First-principles data

Rh7B3 (space group No. 186) was studied in r²SCAN, where its incompressibility equals 258 GPa.
Ti4InGaC2 (space group P-6m2) was studied in r²SCAN, where its incompressibility equals 144 GPa.
Within PBE0, ZnTe (zinc telluride) (space group No. 216) is found to have an incompressibility of 48 GPa. When it is measured, the bulk modulus is 51 GPa.
Sn6PrLa (space group No. 123) was studied in r²SCAN, where its incompressibility equals 60 GPa.
Within r²SCAN, Al3Au3La (space group No. 59) is found to have an incompressibility of 107 GPa.
GaCu4Zr (space group No. 216) was studied in r²SCAN, where its incompressibility equals 146 GPa.
Within r²SCAN+rVV10, SnCdCu2Te3Se (space group No. 8) is found to have an incompressibility of 54 GPa.
Cu3Co2Y (space group No. 65) was studied in r²SCAN, where its incompressibility equals 128 GPa.
Within r²SCAN+U, CoBa2O4 (space group No. 14) is found to have an incompressibility of 65 GPa.
TaFe6P4 (space group P-6m2) was studied in r²SCAN, where its incompressibility equals 156 GPa.
Within r²SCAN, AlPd5V (space group No. 123) is found to have an incompressibility of 163 GPa.
Within r²SCAN+rVV10, In5Se5Br (space group No. 31) is found to have an incompressibility of 36 GPa.
Within r²SCAN, RhTa (space group No. 123) is found to have an incompressibility of 257 GPa.
CoCr2Ge (space group No. 216) was studied in r²SCAN, where its incompressibility equals 131 GPa.
Within r²SCAN, Al2Pd3Sc (space group No. 123) is found to have an incompressibility of 149 GPa.
In4AgCuNi6 (space group No. 139) (on the lattice of Ni6CuAgAl4) was studied in PET-OMat-S (machine-learned potential), where its incompressibility equals 294 GPa.
Within r²SCAN, CuHf2As (space group No. 11) is found to have an incompressibility of 153 GPa.
Within PBEsol, Ga2InAuLa (space group No. 44) is found to have an incompressibility of 84 GPa.
Ni4Mn (space group No. 65) was studied in r²SCAN+rVV10, where its incompressibility equals 203 GPa.
Within PBEsol, AlInScMg (space group No. 47) is found to have an incompressibility of 70 GPa.
Within r²SCAN+rVV10, Rh2ZnSe4 (space group No. 227) is found to have an incompressibility of 99 GPa.
Within r²SCAN, MnVC (space group No. 18) is found to have an incompressibility of 164 GPa.
Within r²SCAN, MgLa3C (space group No. 12) is found to have an incompressibility of 36 GPa.
MnIr3Al2 (space group P-3m1) was studied in r²SCAN, where its incompressibility equals 241 GPa.